Computed values

With r2SCAN, we obtain for Nb_Ti substitutional defect at the interface between TiSi(111) and Si(001) (1.12×10¹⁴ per cm²) (remark: an idealized interface; this method failed its lab check) a ΔE (main interface site → interstitial site in Si interior) of 3.73 eV, an energy for Ti-site substitution in the second TiSi atomic layer with respect to the main interfacial site of 0.00 eV, an energy relative to the main interface site (Ti site, third atomic layer of TiSi) of 0.13 eV and an energy at the Ti site in bulk TiSi relative to the main interface site of 0.09 eV.
Calculations on Nb12O29(SeO4) [#5] with r2SCAN shifted to the HSE06 gap yield a long-wavelength index of refraction of 2.17, a high-frequency dielectric constant ε_∞ of 4.69, a n(589 nm) of 2.24, a double refraction at long wavelengths of 0.042, a birefringence at 589 nm of 0.047 and an Abbe coefficient of 21.
With r2SCAN+rVV10, we obtain for C16H20CoN14S2 [P-1] a magnetic moment on the cobalt atom of 2.55 Bohr magnetons.
Calculations on VO(SO4) (vanadium oxysulfate) [#5] (temperature: 300) with Boltzmann equation in r2SCAN+U yield a r2SCAN+U average phonon linewidth-to-frequency ratio at room temperature of 1.2 % and a proportion of κ_lat due to intermode phonon tunnelling at room temperature (Boltzmann transport, r²SCAN+U) of 9.76 %.
Calculations on brownmillerite dicalcium ferrite with r2SCAN yield an a of 5.423 Å, a lattice constant b of 14.668 Å and a unit cell dimension c of 5.572 Å. In the lab, it shows a = 5.39, b = 14.68, c = 5.64 Å (diffraction, on the paper's own axes).
With r2SCAN, we obtain for MgRu5Si4 [#123] a magnesium electric field gradient (V_zz) of 0.70 ×10²¹ V/m², an asymmetry parameter of the electric field gradient at Mg of 0.00, a magnitude of the Mg quadrupole coupling constant of 3.38 MHz and a position of the highest-frequency peak in the magnesium NQR spectrum of 1.01 MHz.
Calculations on Ba2OI2 [#72] with the RPA on formation and cohesion (on r2SCAN's orbitals) yield a cohesive energy in the random-phase approximation of 4.17 eV per atom and a formation energy in the random phase approximation of -2.49 eV per atom.
With r2SCAN, we obtain for CaNiIr2Al4 [#166] a saturation magnetisation μ_0M_s of 0.055 T and a spin polarization of the density of states at the Fermi level of 23 %.